First-principles data

* rhombohedral ScIn2Se2 (R-3m): r2SCAN+rVV10 volume 25.5 Å³/atom
* NaCa3LaSb4 (P21), no spin: r2SCAN+rVV10 volume 30.0 Å³/atom
* antifluorite magnesium stannide (Fm-3m), 1.5 GPa: DFT-LDA volume 23.9 Å³/atom [experiment: Mg2Sn (Fm-3m) at ambient pressure: volume = 25.80 Å³/atom (diffraction)]
* LiMnN2 (P63/mmc): r2SCAN meta-GGA volume 7.9 Å³/atom
* trigonal PdRh2TiTe6 (P-31c): r2SCAN meta-GGA volume 24.5 Å³/atom
* tetragonal Ga2AlNAs2 (I-4m2), +2% biaxial strain parallel to (001): DFT (PBE) volume 19.6 Å³/atom
* Pb2BrCl3 (Pmc21): r2SCAN+rVV10 volume 29.9 Å³/atom
* BaGaGeH (P3m1): MACE-MPA-0 (machine-learned potential) volume 21.6 Å³/atom
* rhombohedral RbAu5P2 (R3m): r2SCAN meta-GGA volume 29.1 Å³/atom
* cubic W3Ru (Pm-3m): DFT-LDA volume 14.9 Å³/atom
* tetragonal NiRhAl2 (P4/mmm): DFT-LDA volume 12.1 Å³/atom
* As2O3 (Cmc21): r2SCAN meta-GGA volume 17.7 Å³/atom [experiment: As2O3 (P21/c): volume = 16.25 Å³/atom (100 K, diffraction)]